DFT results

r2SCAN run on beta1-PdZn finished: energy above hull = 0.0 meV/atom, cohesive energy = 3.38 eV/atom, states at Fermi level = 0.20 per eV per atom, unenhanced Sommerfeld coefficient = 0.96 mJ/(mol K²), density = 10.25 g/cm³
r2SCAN run on Zn2Ge3O8 (P4332, cubic) finished: vibrational entropy (50 K) = 9 J/(mol K), vibrational entropy (100 K) = 44 J/(mol K), vibrational entropy (200 K) = 131 J/(mol K), vibrational entropy (298 K) = 213 J/(mol K), vibrational entropy (600 K) = 400 J/(mol K), vibrational entropy (1000 K) = 556 J/(mol K)
PBEsol+DMFT run on MnNi3S4 (P-43m) finished: electronic heat capacity coefficient γ = 9.576 mJ/(mol K²)
PBEsol+DMFT run on MoAu3 (Pmmn, orthorhombic) finished: electronic heat capacity coefficient γ = 25.452 mJ/(mol K²)
PBEsol+DMFT run on CoGaGe, (110)-cut slab, ~10 Å thick, indexed on the ordered crystal's axes, outermost Co replaced by Fe finished: electronic heat capacity coefficient γ = 11.316 mJ/(mol K²)
PET-OMAD-S (machine-learned potential) run on BaMgBiF (P4/nmm) finished: lowest optical phonon at the zone centre (negative if imaginary) = 54.81 cm⁻¹, mean linear thermal expansion coefficient at 300 K = 19.43 10⁻⁶/K, mean Grüneisen parameter at 300 K = 1.343, heat capacity at constant pressure at 300 K = 97.64 J/(mol K), entropy at 298.15 K = 159.16 J/(mol K)
r2SCAN+rVV10 run on CmHCl2 (R3m, rhombohedral) finished: isochoric heat capacity (50 K) = 0.71 k_B per atom, isochoric heat capacity (100 K) = 1.52 k_B per atom, isochoric heat capacity (200 K) = 2.04 k_B per atom, isochoric heat capacity (298 K) = 2.26 k_B per atom, isochoric heat capacity (600 K) = 2.66 k_B per atom, isochoric heat capacity (1000 K) = 2.85 k_B per atom
PBEsol+DMFT run on RuIr3Co (C2/m, monoclinic) finished: electronic heat capacity coefficient γ = 24.035 mJ/(mol K²)
r2SCAN run on LaFe4Al8 (I4/mmm, tetragonal) finished: isochoric heat capacity (50 K) = 38 J/(mol K), isochoric heat capacity (100 K) = 143 J/(mol K), isochoric heat capacity (200 K) = 254 J/(mol K), isochoric heat capacity (298 K) = 289 J/(mol K), isochoric heat capacity (600 K) = 315 J/(mol K), isochoric heat capacity (1000 K) = 321 J/(mol K)
PBEsol+DMFT run on W2VSe4Te2 (P3m1, trigonal) finished: electronic heat capacity coefficient γ = 25.236 mJ/(mol K²)
r2SCAN run on La2Ir4CuP3 (P-4m2) finished: energy above hull = 49 meV/atom, cohesive energy = 6.01 eV/atom, states at Fermi level = 0.31 per eV per atom, unenhanced Sommerfeld coefficient = 7.3 mJ/(mol K²), density = 11.77 g/cm³, formation energy with spin-orbit coupling = -0.958 eV/atom
r2SCAN+U+rVV10 run on Cs2TlCu2Cl6 (C2/m, monoclinic) finished: energy above hull = 57 meV/atom, states at Fermi level = 0.26 per eV per atom, unenhanced Sommerfeld coefficient = 6.7 mJ/(mol K²), density = 4.15 g/cm³, formation energy with spin-orbit coupling = -1.344 eV/atom
r2SCAN run on ordered Ti2Ta0.5Nb0.5 (P-1, triclinic) finished: energy above hull = 80 meV/atom, cohesive energy = 5.44 eV/atom, states at Fermi level = 1.29 per eV per atom, unenhanced Sommerfeld coefficient = 9.15 mJ/(mol K²), density = 7.37 g/cm³, formation energy with spin-orbit coupling = 0.076 eV/atom
r2SCAN+rVV10 run on Ag3TaSe3S (R3m) finished: vibrational entropy (50 K) = 68.8 J/(mol K), vibrational entropy (100 K) = 144.8 J/(mol K), vibrational entropy (200 K) = 255.2 J/(mol K), vibrational entropy (298 K) = 328.8 J/(mol K), vibrational entropy (600 K) = 464.8 J/(mol K), vibrational entropy (1000 K) = 565.6 J/(mol K)
r2SCAN run on NiAu3In8 (Pm-3m, cubic) finished: mean linear thermal expansion coefficient at 300 K = 16.73 10⁻⁶/K, mean Grüneisen parameter at 300 K = 2.109, heat capacity at constant pressure at 300 K = 304.3 J/(mol K), entropy at 298.15 K = 536.2 J/(mol K)
PBEsol+DMFT run on Ca2MnN3 (P-1, triclinic) finished: electronic heat capacity coefficient γ = 10.536 mJ/(mol K²)
r2SCAN run on Sc4AsPSe2 (P2/m, monoclinic) finished: energy above hull = 11 meV/atom, cohesive energy = 5.23 eV/atom, states at Fermi level = 0.42 per eV per atom, unenhanced Sommerfeld coefficient = 7.92 mJ/(mol K²), density = 4.59 g/cm³
r2SCAN run on Pt2BiTe (P-6m2, hexagonal) finished: energy above hull = 85 meV/atom, cohesive energy = 4.22 eV/atom, states at Fermi level = 0.57 per eV per atom, unenhanced Sommerfeld coefficient = 5.40 mJ/(mol K²), density = 13.42 g/cm³, formation energy with spin-orbit coupling = -0.153 eV/atom
PBEsol+DMFT run on TiCo3Pt5 (Imm2, orthorhombic) finished: electronic heat capacity coefficient γ = 88.434 mJ/(mol K²)
r2SCAN run on MoNiPd (Imm2, orthorhombic) finished: energy above hull = 48 meV/atom, cohesive energy = 4.81 eV/atom, states at Fermi level = 0.67 per eV per atom, unenhanced Sommerfeld coefficient = 4.71 mJ/(mol K²), density = 10.72 g/cm³
r2SCAN run on KNi2S2 (I4/mmm) finished: energy above hull = 41 meV/atom, cohesive energy = 3.95 eV/atom, states at Fermi level = 0.58 per eV per atom, unenhanced Sommerfeld coefficient = 6.90 mJ/(mol K²), density = 4.06 g/cm³ [measured: Sommerfeld coefficient 68 mJ/(mol K²) (from 1.8 to 20 K, from the heat capacity, on a polycrystal)]
r2SCAN+DMFT at 600 K with a fixed double counting run on La3Co2Ga3 (Cmcm, orthorhombic), double counting: fixed, bands: r2scan, kelvin: 600 finished: magnetic ions' share of the states at the poorer edge of the gap by DMFT, taken as 0 if there is no gap or a wide band sets it = 0.00 %, electronic heat capacity coefficient by DMFT = 28.32 mJ/(mol K²)
r2SCAN run on CrMn2NiN (P-4m2, tetragonal) finished: energy above hull = 121 meV/atom, cohesive energy = 4.22 eV/atom, states at Fermi level = 0.47 per eV per atom, unenhanced Sommerfeld coefficient = 5.60 mJ/(mol K²), density = 6.66 g/cm³
r2SCAN run on Sr6Co(CN2)2N3 (P21212) finished: vibrational entropy (50 K) = 37 J/(mol K), vibrational entropy (100 K) = 130 J/(mol K), vibrational entropy (200 K) = 293 J/(mol K), vibrational entropy (298 K) = 411 J/(mol K), vibrational entropy (600 K) = 650 J/(mol K), vibrational entropy (1000 K) = 838 J/(mol K)